Calculations on Mg5Nb2Se4Cl8 in No. 164 with r²SCAN+rVV10 yield a D_calc of 3.72 g/cm³, an energy above the lowest-energy combination of other phases of 57 meV atom⁻¹ and a crystal binding energy relative to isolated atoms of 4.09 eV per atom. With PBEsol, we obtain for TaW in P4/mmm (3 + 3 superlattice) an intrinsic resistivity at 300 K of 9.2 μΩ cm. With r²SCAN, we obtain for CaPdH2 in P4/mmm an E_f of -0.61 eV per atom. Calculations on Y2TlGe2 in No. 127 (wavelength: 390, thickness: 10) with r²SCAN yield a smallest principal plasma frequency ħω_p of 3.40 eV, an optical reflectivity at a wavelength of 390 nm of 54 %, a plasmonic quality factor −ε1/ε2 at 390 nm of 0.19, a L* colour parameter of 78, a CIE a* of 0.00 and a b* of 4. Calculations on neutral interstitial N (N_i) in delta′-NbN (36-atom supercell) with r²SCAN yield a density of states N(E) averaged over approximately EF ± 0.4 eV of 0.182 states/eV per atom. With r²SCAN+rVV10, we obtain for MgSe2 in No. 58 an average LO phonon energy of 37 meV and an ε_static (polaron model input) of 9.7. Calculations on Ta2HfC3 in I4/mmm with r²SCAN yield an in-plane ρλ product of 9.547 10⁻¹⁶ Ω m², a ρλ figure of merit for c-axis transport of 8.652 10⁻¹⁶ Ω m², a ν (Hill average) of 0.206, a polycrystalline longitudinal sound velocity of 6.613 km/s, a speed of sound (shear waves, polycrystal) of 4.023 km/s and a Debye temperature derived from elastic moduli of 586.1 K. Calculations on ZrAu2 in No. 139 with CHGNet 0.3.0 (machine-learned potential) yield a volume per atom of 19.4 Å³/atom. With PBE+D3(BJ), we obtain for a sheet of MnS2 (remark: not the ground state) a density of states N(E) averaged over approximately EF ± 0.2 eV of 0.327 states/eV per atom, a degree of spin polarisation around EF of -23.44 % and a maximum atom-resolved spin moment of 2.661 Bohr magnetons. With PBEsol, we obtain for ordered In0.5Al0.5P0.5As0.5 in No. 25 (-1% [100] uniaxial strain) (remark: doubtful) an effective mass of electrons of 0.10 m₀. With PBE, we obtain for Hf2TiGeO8 in No. 3 (-1.5% [001] uniaxial strain) a theoretical smallest valence-to-conduction band gap at the same k-point of 2.958 eV. With r²SCAN, we obtain for NaPt3B2 in No. 191 a hyperbolic window width ΔE of 0.00 eV, a metric chroma (C*) of 1, a L* colour parameter of 79, a CIE a* of 0.00, a b* of 0.00 and a smallest principal plasma frequency ħω_p of 3.78 eV. Experiment gives unstrained Ir (Fm-3m) an electron–phonon coupling constant of 0.33 (by McMillan's formula, from Tc and Debye temperature with mu* = 0.13). With r²SCAN, we obtain for fcc Ir in No. 225 (under +1.8% shear between [001] and [110]) an e-ph coupling constant of 0.434 and an electronic mean free path ℓ at 300 K of 8.435 nm. With r²SCAN, we obtain for Sr7Co2O10 in No. 71 a D_calc of 5.14 g/cm³, an energy above the lowest-energy combination of other phases of 36 meV atom⁻¹ and a crystal binding energy relative to isolated atoms of 5.19 eV per atom. In experiments on unstrained Sr2TiO4 (I4/mmm), the volume is 13.58 Å³/atom (diffraction). With PET-MAD-S 1.6 (machine-learned potential), we obtain for Ruddlesden-Popper Sr2TiO4 (-1.5% [001] uniaxial strain) a volume per atom of 13.5 Å³/atom. Calculations on delta-Al3Ni2 in No. 164 (+2% [0001] uniaxial strain) with PW91 yield a density of states N(E) averaged over approximately EF ± 0.2 eV of 0.272 states/eV per atom and a uniaxial stress (+ tensile, − compressive) of 4.979 GPa. Calculations on WSiC2 in No. 156 with PBE yield a volume per atom of 11.9 Å³/atom. With r²SCAN+U fit to orders, Monte Carlo, we obtain for RbMoTeF5 in No. 2 (transition: Néel) a T_N (fit to magnetic configurations) of 23 K. Calculations on a sheet of Sb2Se3 in Pnma (3 layers) with rev-vdW-DF2 yield a cleaving energy of 0.45 J m⁻². Calculations on Sr4SO3 in No. 221 with PBE yield an E_f of -2.37 eV per atom. With PBEsol, we obtain for Ti2Fe in No. 140 a bulk modulus of 157 GPa. With HSE06, we obtain for Rb3TaTe4 in No. 217 a theoretical energy band gap of 2.05 eV. Calculations on NaTlO2 in R-3m (-2% biaxial strain in the (0001) plane) with PBEsol+D3(BJ) yield a volume per atom of 12.9 Å³/atom. With r²SCAN+rVV10, we obtain for Eu2CdBi2 in No. 36 (remark: the magnetic order is undecided) a site magnetic moment (max.) of 6.92 Bohr magnetons, a net magnetization of 1.01 T, an unsigned degree of spin polarisation at EF of 99 % and an energy gain of the FM state over the most stable alternative spin configuration of 3 meV per magnetic atom.